DFT results

According to r2SCAN, monoclinic Ag2 Ba8 Pd1 Rh1 in P2/m has a bare plasma frequency ωpl of 1.74 eV, a Fermi-surface rms average of vF of 3.45 ×10⁵ m/s, a ρλ of 58.8 ×10⁻¹⁶ Ω m², a minimum plasma energy ħω_p of 1.64 eV, a ħω_p (max) of 1.85 eV and a ρλ product along the best axis of 51.3 ×10⁻¹⁶ Ω m².
At the r2SCAN level, monoclinic Ag1 In3 Y3 in C2/m shows a bare plasma frequency ωpl of 2.35 eV, a Fermi-surface rms average of vF of 3.06 ×10⁵ m/s, a ρλ of 30.6 ×10⁻¹⁶ Ω m², a minimum plasma energy ħω_p of 1.87 eV, a ħω_p (max) of 2.94 eV and a ρλ product along the best axis of 21.9 ×10⁻¹⁶ Ω m².
At the r2SCAN level, tetragonal Ga2 In1 Zn1 in P4/mmm shows a bare plasma frequency ωpl of 9.93 eV, a Fermi-surface rms average of vF of 14.9 ×10⁵ m/s, a ρλ of 7.75 ×10⁻¹⁶ Ω m², a minimum plasma energy ħω_p of 9.35 eV, a ħω_p (max) of 10.21 eV and a ρλ product along the best axis of 7.46 ×10⁻¹⁶ Ω m².
At the r2SCAN level, hexagonal C2 Ge1 In1 Sc4 in P-6m2 shows a bare plasma frequency ωpl of 4.40 eV, a Fermi-surface rms average of vF of 7.29 ×10⁵ m/s, a ρλ of 22.0 ×10⁻¹⁶ Ω m², a minimum plasma energy ħω_p of 0.25 eV, a ħω_p (max) of 5.38 eV and a ρλ product along the best axis of 14.7 ×10⁻¹⁶ Ω m².
According to r2SCAN+rVV10, monoclinic Cr2 In1 Se6 Tl3 in C2/m has a bare plasma frequency ωpl of 0.82 eV, a Fermi-surface rms average of vF of 3.70 ×10⁵ m/s, a ρλ of 281 ×10⁻¹⁶ Ω m², a minimum plasma energy ħω_p of 0.59 eV, a ħω_p (max) of 1.05 eV and a ρλ product along the best axis of 187 ×10⁻¹⁶ Ω m².
At the r2SCAN+rVV10 level, orthorhombic Bi3 Sr2 in Pnna shows a bare plasma frequency ωpl of 2.86 eV, a Fermi-surface rms average of vF of 6.60 ×10⁵ m/s, a ρλ of 41.3 ×10⁻¹⁶ Ω m², a minimum plasma energy ħω_p of 1.40 eV, a ħω_p (max) of 3.42 eV and a ρλ product along the best axis of 29.3 ×10⁻¹⁶ Ω m².
According to r2SCAN, tetragonal Ni1 Pt1 in I41/amd has a bare plasma frequency ωpl of 5.67 eV, a Fermi-surface rms average of vF of 3.93 ×10⁵ m/s, a ρλ of 7.41 ×10⁻¹⁶ Ω m², a minimum plasma energy ħω_p of 5.62 eV, a ħω_p (max) of 5.70 eV and a ρλ product along the best axis of 7.06 ×10⁻¹⁶ Ω m².
At the r2SCAN level, monoclinic C1 Ta1 Ti3 in C2/m shows a bare plasma frequency ωpl of 2.49 eV, a Fermi-surface rms average of vF of 1.81 ×10⁵ m/s, a ρλ of 16.1 ×10⁻¹⁶ Ω m², a minimum plasma energy ħω_p of 2.14 eV, a ħω_p (max) of 2.80 eV and a ρλ product along the best axis of 13.5 ×10⁻¹⁶ Ω m².
According to r2SCAN, tetragonal Ge1 La6 Sn1 in P4/mmm has a bare plasma frequency ωpl of 4.10 eV, a Fermi-surface rms average of vF of 3.81 ×10⁵ m/s, a ρλ of 11.8 ×10⁻¹⁶ Ω m², a minimum plasma energy ħω_p of 4.03 eV, a ħω_p (max) of 4.13 eV and a ρλ product along the best axis of 11.5 ×10⁻¹⁶ Ω m².
At the r2SCAN level, AgPd6Se8 in R-3 shows a bare plasma frequency ωpl of 2.16 eV, a Fermi-surface rms average of vF of 2.75 ×10⁵ m/s, a ρλ of 31.3 ×10⁻¹⁶ Ω m², a minimum plasma energy ħω_p of 2.05 eV, a ħω_p (max) of 2.22 eV and a ρλ product along the best axis of 30.2 ×10⁻¹⁶ Ω m².
At the r2SCAN level, triclinic Cu4 Mg1 Pd7 in P-1 shows a bare plasma frequency ωpl of 4.15 eV, a Fermi-surface rms average of vF of 4.96 ×10⁵ m/s, a ρλ of 16.2 ×10⁻¹⁶ Ω m², a minimum plasma energy ħω_p of 3.54 eV, a ħω_p (max) of 4.79 eV and a ρλ product along the best axis of 13.2 ×10⁻¹⁶ Ω m².
According to r2SCAN+rVV10, hexagonal tantalum diselenide in P-6m2 has a bare plasma frequency ωpl of 2.07 eV, a Fermi-surface rms average of vF of 2.81 ×10⁵ m/s, a ρλ of 35.2 ×10⁻¹⁶ Ω m², a minimum plasma energy ħω_p of 1.15 eV, a ħω_p (max) of 2.40 eV and a ρλ product along the best axis of 25.3 ×10⁻¹⁶ Ω m². Measurements on TaSe2 (P63/mmc) find a plasma energy of 0.746 eV (along c, from the spectral weight below 2,000 cm⁻¹, by infrared reflectivity, on a single crystal).